| Crystal | Space group | System | Method | Formation energy [eV per atom] | experimental value |
|---|---|---|---|---|---|
| AuAg2I3 | P3m1 | - | DFT (r2SCAN) | -0.17 | - |
| RbAg5Se3 | P4/nbm | - | r²SCAN+rVV10 | -0.38 | - |
| AgLi5Br6 | P3m1 | - | r²SCAN+rVV10 | -1.49 | - |
| Bi2K3Br9 | P321 | - | r²SCAN+rVV10 | -1.30 | - |
| MoBaRbSCl4 | C2/m | - | r²SCAN+U+rVV10 | -1.94 | - |
| ZnBaO2 | C2/c | no spin | r²SCAN+U | -2.24 | - |
| GaAlNP | Pmm2 | - | PET-MAD-S 1.6 (machine-learned potential) | -0.62 | - |
| Zn5La2NaBr2 | R-3m | - | DFT (r2SCAN) | -0.88 | - |
| wurtzite ZnS | P63mc | started as wurtzite | DFT (PBE) | -0.82 | ZnS (F-43m): formation enthalpy = -206.1 kJ/mol |
| AgPt2Ra2 | Immm | - | r²SCAN+rVV10 | -0.55 | - |
| Al2CaGe2 | P-3m1 | - | DFT (PBEsol) | -0.41 | - |
| Ti7Hf3Sc2N12 | P4/mmm | - | DFT (r2SCAN) | -1.95 | - |
| BeThBH | P3m1 | - | DFT (r2SCAN) | -0.36 | - |
| B2 GaRu | Pm-3m | - | optB88-vdW | -0.21 | formation enthalpy = -70.8 kJ/mol (by direct synthesis calorimetry) |
| BaNa4SbP | R3m | - | DFT (r2SCAN) | -0.70 | - |
| TiLiGeBO6 | P1 | - | DFT (r2SCAN) | -2.48 | - |